| compound | symmetry | system | measured | theory | remark | result |
|---|---|---|---|---|---|---|
| InSn(BF4)F2 | C2 | - | - | r2SCAN | - | RI for light linearly polarised in the direction θ = 6° (from z), φ = 0° (from x) 1.569; RI for light linearly polarised in the direction θ = 84° (from z), φ = 180° (from x) 1.573; n$_b$ 1.629 |
| Na$_2$RbP | R$\bar{3}$m, #166 | - | - | LDA | doubtful: the gap is so narrow that the bands may be inverted | conduction-band effective mass 0.07 m_0 |
| PtGeO$_4$ | C2/m, #12 | - | - | r2SCAN+rVV10 | - | conduction-band effective mass 0.70 m_0 |
| Cd1 Cu2 S4 Ti1 | I-42m | - | - | PBEsol+DMFT | - | largest screened d-shell local moment in the paramagnetic phase 0.000 Bohr magnetons; maximum short-time (τ = 0) d-shell moment 1.476 Bohr magnetons |
| SnCdCuAgSeS$_3$ | P1, #1 | -3% equibiaxial strain in (010) | - | PBEsol | - | lowest optical phonon frequency at Γ (imaginary shown as negative) 38.71 cm^-1 |
| Zn$_2$CdMgTe$_4$ | I$\bar{4}$2m, #121 | antisite Zn on the Mg sublattice, at the chemical potential limit most favorable to the defect | - | r2SCAN+rVV10 with HSE06 band edges | - | defect formation enthalpy with the Fermi energy at midgap -0.04 eV |
| Sr2Cu5F14 | C2/c | - | - | r2SCAN | - | C46 4.5 GPa |
| C$_4$H$_{10}$N$_8$O$_6$Sr | P$\bar{1}$, #2 | - | - | r2SCAN+rVV10 | - | mean Bader basin volume V$_{Bader}$ of Sr 16.6 Å³; mean Bader basin volume V$_{Bader}$ of C 6.5 Å³; mean Bader basin volume V$_{Bader}$ of O 16.5 Å³; mean Bader basin volume V$_{Bader}$ of N 12.7 Å³; mean Bader basin volume V$_{Bader}$ of H 2.6 Å³ |
| cubic YHO | F$\bar{4}$3m, #216 | - | YHO (fcc): optical gap 3.6 eV (film, direct allowed transitions, approximate value) | HSE06 | - | theoretical energy gap 4.97 eV |
| N | R$\bar{3}$c, #167 | +2.4% shear deformation between [1$\bar{1}$00] and [11$\bar{2}$0] | N2 (Pa-3): optical gap 8.5 eV (film, 6 K, VUV absorption) | evGW0@r2SCAN | - | theoretical lowest direct bandgap 14.29 eV |
| Mg3MoN4 | Pmn21 | Nb on Mo's site | - | r2SCAN with HSE06 band edges | further charges may be stable | acceptor level (0/-1) above E$_v$ 0.92 eV; acceptor level (0/-1) below E$_c$ 3.33 eV |
| Ru$_3$PuC | Pm$\bar{3}$m, #221 | - | - | r2SCAN | - | plasma frequency 4.25 eV; Fermi velocity v$_F$ (rms) 4.83 ×10⁵ m/s; interconnect figure of merit ρλ 15.2 ×10⁻¹⁶ Ω m² |
| BeGeN2 | I-42d | - | BeGeN2 (Pmc21): band gap 4.9 eV (powder, diffuse reflectance) | HLE16 | - | theoretical energy gap 4.12 eV |
| FrAsTeO$_6$ | P312, #149 | - | - | HSE06 | - | theoretical smallest direct gap 4.99 eV; theoretical electronic band gap E$_g$ with SOC included 4.50 eV; theoretical smallest same-k valence-to-conduction gap with SOC 4.84 eV |
| ThRaN$_2$ | P6$_3$/mmc, #194 | - | - | r2SCAN | - | conduction-band effective mass 0.44 m_0 |
| Al$_3$CuAs$_2$Se$_2$ | P$\bar{4}$m2, #115 | electrons as charge carriers | - | HSE06 + spin-orbit coupling | - | Seebeck coefficient at 900 K and a carrier concentration of 1e+18 cm⁻³ -631 μV K⁻¹; Seebeck coefficient at 900 K and a carrier concentration of 1e+19 cm⁻³ -434 μV K⁻¹; Seebeck coefficient at 900 K and a carrier concentration of 1e+20 cm⁻³ -243 μV K⁻¹; Seebeck coefficient at 900 K and a carrier concentration of 1e+21 cm⁻³ -97 μV K⁻¹ |
| Mn3Co5 | Cmmm | - | - | r2SCAN | - | Fermi-level density of states 0.41 per eV per atom |
| GaBaNaSe$_3$ | Pnma, #62 | - | - | r2SCAN+rVV10 | - | 5p-projected electron count per Ba site in the occupied bands 6.0; centre of gravity of the occupied Ba 5p states with respect to the top of the valence band -12.61 eV; 4s-projected electron count per Ga site in the occupied bands 1.0; centre of gravity of the occupied Ga 4s states with respect to the top of the valence band -7.17 eV; 4p-projected electron count per Ga site in the occupied bands 1.8; 4p-projected electron count per Se site in the occupied bands 5.0 |
| PtOF$_2$ | Pca2$_1$, #29 | C substituting for O, in equilibrium with the host's decomposition products | - | r2SCAN+rVV10 with HSE06 band edges | further charges may be stable | defect formation enthalpy with the Fermi energy at midgap 4.39 eV |
| VHf$_3$Se$_8$ | R$\bar{3}$m, #166 | - | - | rev-vdW-DF2+SOC | - | maximum magnitude of the site-projected orbital moment 0.036 Bohr magnetons |
| CuMg$_2$Sr | Cmcm, #63 | - | - | r2SCAN | metallic, and in good metals electrons carry most of the heat | ratio of bulk modulus to shear modulus 1.76; speed of longitudinal sound waves 4.22 km s⁻¹; shear sound velocity 2.40 km s⁻¹; average speed of sound 2.67 km s⁻¹; Debye temperature 271 K; glass limit of κ$_{lat}$ 0.58 W/(m K) |
| Pt$_3$Pd$_2$Rh$_2$ | C2/m, #12 | - | - | r2SCAN | - | Fermi-level density of states 1.28 per eV per atom |
| RuPbCl$_6$ | C2/m, #12 | - | - | r2SCAN+rVV10 shifted to the HSE06 gap | - | RI (long-wavelength limit) 2.25; ε$_∞$ 5.07; optical constant n at 589 nm 2.55; Δn(λ → ∞) 0.412; birefringence Δn at 589 nm 0.783; threshold energy for direct absorption of 1 per micrometer 1.77 eV |
| MgP$_4$ | P2$_1$/c, #14 | - | - | r2SCAN | - | phonon free energy at 50 K 53 meV/atom; phonon free energy at 100 K 51 meV/atom; phonon free energy at 200 K 41 meV/atom; phonon free energy at 298 K 22 meV/atom; phonon free energy at 600 K -75 meV/atom; phonon free energy at 1000 K -260 meV/atom |